formula & symmetry & case & method & remark & result & lab value \\
\hline
vanadium dioxide (VO$_{2}$) & Pnma, no. 62 & calculated at 300 K & r2SCAN+U & - & lattice contribution to the thermal conductivity along a within one grain of size 100 nm 6.3 W m⁻¹ K⁻¹; intragranular κ$_{lat}$ along the b axis (grain size 100 nm) 7.5 W m⁻¹ K⁻¹; c-axis lattice thermal conductivity of a single 100 nm grain 5.8 W m⁻¹ K⁻¹ & - \\
1T-niobium ditelluride & P-3m1, no. 164 & pressurized to 1 GPa & HSE06+D3(BJ) & without LO-TO splitting & maximum zone-center phonon frequency (no LO-TO splitting) 286 1/cm & NbTe2 (monoclinic distorted 1T, C2/m) at ambient pressure: highest zone-centre phonon 254.1 cm⁻¹ (Raman spectroscopy) \\
CoPd$_{2}$IrGe$_{8}$ & C2, no. 5 & pressurized to 3 GPa & LDA & - & average volume per atom 16 Å^3/atom & - \\
AgNi$_{3}$O$_{2}$F$_{6}$ & P-3m1, no. 164 & - & HSE & - & calculated minimum vertical gap between the valence and conduction bands 0.67 eV & - \\
kyawthuite (bismuth antimonate) & - & native oxygen interstitial & r2SCAN with HSE06 band edges & - & unpaired-spin count for q = +4 0.00; unpaired-spin count for q = +2 0.00; unpaired-spin count for q = +1 1; unpaired-spin count for q = 0 0.00; unpaired-spin count for q = -2 0.00 & - \\
BiCrGeO$_{5}$ & P-1, no. 2 & - & HSE & - & largest sphere-integrated Cr moment magnitude 2.41 μ_B & - \\
Hg$_{2}$MgZn$_{3}$S$_{4}$Se$_{2}$ & Pm, no. 6 & - & MACE-MPA-0+D3(BJ) (machine-learned potential) & - & average volume per atom 23 Å^3/atom & - \\
vanadium diselenide (VSe$_{2}$) & P6$_{3}$mc, no. 186 & - & r2SCAN+D3(BJ) & doubtful & frequency of the lowest Γ-point optical mode (negative values denote imaginary frequencies) 25.92 1/cm & - \\
Rb2ThO3 & Immm & - & r2SCAN+rVV10 & - & ΔE$_{f}$ -2.6 eV/atom & - \\
Ho$_{2}$(CO$_{3}$)$_{3}$ & I2$_{1}$3, no. 199 & - & HSE & 4f levels left out & calculated minimum vertical gap between the valence and conduction bands 7.90 eV & - \\
NaErS2 & R-3m & Er vacancy & r2SCAN with HSE06 band edges & further charges may be stable; 4f levels left out & (3+/1+) level relative to the valence band maximum 0.37 eV; (3+/1+) level's depth below the conduction band minimum 2.88 eV; (1+/2-) level relative to the valence band maximum 1.13 eV; (1+/2-) level's depth below the conduction band minimum 2.13 eV; (2-/3-) level relative to the valence band maximum 1.44 eV; (2-/3-) level's depth below the conduction band minimum 1.81 eV & - \\
La$_{2}$Zn$_{3}$ & Fdd2, no. 43 & - & r²SCAN & - & density of states at the Fermi energy 0.99 per eV per atom & - \\
Li2PbHgF8 & C2/m & - & r2SCAN shifted to the HSE06 gap & - & long-wavelength limit of the optical refractive index n$_{∞}$ 1.59; electronic contribution to the dielectric constant 2.52; refractive index at a wavelength of 589 nm 1.61; birefringence in the long-wavelength limit 0.106; Δn(589 nm) 0.116; Abbe number 36 & - \\
In$_{6}$TeO$_{12}$ & R-3, no. 148 & - & r²SCAN & - & modulus of elasticity in shear 65.8 GPa; E-modulus 175 GPa; negative ratio of transverse to axial strain 0.33; mass density 7.16 g/cc; bulk modulus under hydrostatic loading 171 GPa; universal anisotropic index 0.60 & - \\
YCoNi$_{4}$ & P-6m2, no. 187 & - & r²SCAN & - & average volume per atom 13 Å^3/atom & - \\
K3Mg2PaS6 & C2/m & - & r2SCAN shifted to the HSE06 gap & - & long-wavelength limit of the optical refractive index n$_{∞}$ 2.12; electronic contribution to the dielectric constant 4.49; refractive index at a wavelength of 589 nm 2.21; birefringence in the long-wavelength limit 0.086; Δn(589 nm) 0.113; Abbe number 16 & - \\
SnSiO$_{4}$ & Cmmm, no. 65 & -1.5% isotropic strain within the (001) plane & SevenNet-l3i5 (machine-learned potential) & - & E$_{strain}$ 4.934 meV per atom; average in-plane stress (σ$_{xx}$ + σ$_{yy}$)/2 (tensile > 0) -5.168 GPa & - \\
Li2HfF6 & P-31m & F vacancy & r2SCAN with HSE06 band edges & further charges may be stable & (1+/0) level relative to the valence band maximum 7.58 eV; (1+/0) level's depth below the conduction band minimum 2.33 eV; (0/1-) level relative to the valence band maximum 8.84 eV; (0/1-) level's depth below the conduction band minimum 1.07 eV & - \\
Zn$_{3}$RuO$_{5}$ & Pmn2$_{1}$, no. 31 & - & r²SCAN & - & mass density 6.15 g/cc; E$_{hull}$ (compound itself excluded from the hull) 21 meV per atom; atomisation energy per atom 4.24 eV/atom; total DOS at the Fermi energy 0.12 per eV per atom & - \\
CeRu4As12 & Im-3 & - & r²SCAN & - & As quadrupolar asymmetry parameter η$_{Q}$ 0.41; abs(C$_{Q}$) for As 109 MHz; max. NQR freq. (As) 55.8 MHz & - \\
La$_{16}$RePd$_{15}$Sb$_{32}$ & I-42m, no. 121 & - & r2SCAN+rVV10 & - & ΔE$_{f}$ -1.0 eV/atom & - \\
Hf$_{4}$AuC$_{2}$Bi & P-6m2, no. 187 & - & r²SCAN & - & imaginary part of the interband dielectric function at 0.5 eV 98; imaginary part of the interband dielectric function at 0.75 eV 57; imaginary part of the interband dielectric function at 1 eV 39; imaginary part of the interband dielectric function at 1.25 eV 32; imaginary part of the interband dielectric function at 1.5 eV 18; imaginary part of the interband dielectric function at 2 eV 18 & - \\
La$_{2}$Pd$_{2}$Ag$_{3}$ & C2/m, no. 12 & - & r²SCAN & - & elastic stiffness constant C$_{11}$ 122 GPa; elastic stiffness constant C$_{12}$ 66.2 GPa; elastic stiffness constant C$_{13}$ 63.8 GPa; elastic stiffness constant C$_{22}$ 104 GPa; elastic stiffness constant C$_{23}$ 75.9 GPa; elastic stiffness constant C$_{33}$ 99.6 GPa & - \\
ScNaTe$_{2}$ & P-42$_{1}$m, no. 113 & lattice fixed to that of ScAgTe$_{2}$ & r²SCAN & without LO-TO splitting & maximum zone-center phonon frequency (no LO-TO splitting) 276 1/cm & - \\